Calculated properties

| Crystal | Space group | Case | Theory | V/N [A^3/atom] | measured |
|---|---|---|---|---|---|
| Li2SrCrN3 | Pbca, orthorhombic | - | r2SCAN | 12.4 | volume = 12.65 Å³/atom (diffraction) |
| TiCoNi6 | P4/mmm, tetragonal | - | PET-OMat-S (machine-learned potential) | 11.3 | - |
| Co3MnO4 | Pmn21 | - | r2SCAN+U | 12.2 | - |
| RbAlThS4 | P21/m, monoclinic | - | r2SCAN+rVV10 | 26.4 | - |
| Ta2Nb4Au3C3 | C2/c, monoclinic | - | r2SCAN | 14.9 | - |
| Sc2Rh4Pd2B | I4/mmm, tetragonal | - | r2SCAN | 14.3 | - |
| Sc12Fe6Al | Im-3, cubic | - | r2SCAN | 19.6 | - |
| ZrAs | R3m | - | SevenNet-0 (machine-learned potential) | 20.7 | ZrAs (P63/mmc): volume = 20.16 Å³/atom (diffraction) |
| CoPd3 | P4/mmm | +1% biaxial strain in the (001) plane | MEAM (force field) | 13.9 | - |
| silver thioaluminate (AgAlS2) | R-3m, rhombohedral | -3.6% strain applied along the [1-100] axis | r2SCAN | 19.1 | unstrained AgAlS2 (P3m1): volume = 18.14 Å³/atom (diffraction) |
| Na3Pu2F8 | Cmmm | - | r2SCAN+U | 14.0 | - |
| ordered Mg1.5Zn0.5Pd3 | P21/m, monoclinic | - | r2SCAN | 15.1 | - |
| BaCdO2 | P3121, trigonal | - | r2SCAN | 19.6 | BaCdO2 (Pnma): volume = 16.86 Å³/atom (diffraction) |
| ScSbF6 | P1, triclinic | - | r2SCAN+rVV10 | 15.6 | - |
| Sr2Tc2Ge2N | C2/m | - | r2SCAN | 20.3 | - |
| pyrite-type zinc diselenide | Pa-3, cubic | - | r2SCAN+rVV10 | 20.6 | - |
| La2Zn2O5 | Cc, monoclinic | - | r2SCAN | 14.2 | - |
| Cu3AlS4 | I-42m, tetragonal | +1.5% strain applied along the [001] axis | r2SCAN | 17.9 | - |
| Fe8Co | I4/mmm, tetragonal | - | r2SCAN | 11.7 | - |
| AgSnTlS3 | Cmcm, orthorhombic | -0.8% (001) biaxial strain | r2SCAN | 23.8 | - |
| HfNb2Mn | Immm, orthorhombic | - | LDA | 16.1 | - |
| lithium hydride (LiH) | R3m, rhombohedral | - | LDA | 7.8 | LiH (Fm-3m): volume = 8.45 Å³/atom (diffraction) |
| AgPt2S4 | P2/m | - | r2SCAN | 19.5 | - |
| NbCu5 | F-43m | - | LDA | 12.1 | - |
| ordered GeSe0.5S0.5 | R3m, rhombohedral | - | HSE06 | 22.4 | - |
| ordered Mg0.6Hg0.4Se | I-4m2, tetragonal | - | r2SCANh | 27.4 | - |
| ordered Mg0.5Zn0.5O | P4/nmm, tetragonal | -2% (001) biaxial strain | PBEsol | 9.3 | - |
| LiRu2Ir2Pd | P4/mmm | - | r2SCAN | 13.6 | - |
| AcCrAsO6 | C2, monoclinic | - | r2SCAN+U | 12.9 | - |
| GaTeSe2 | P1, triclinic | - | r2SCAN+rVV10 | 29.8 | - |
| FrNpSe2 | P63/mmc, hexagonal | - | r2SCAN+rVV10 | 34.7 | - |
| La2Fe2O3S2 | I4/mmm, tetragonal | -2.4% strain applied along the [110] axis | r2SCAN | 16.1 | - |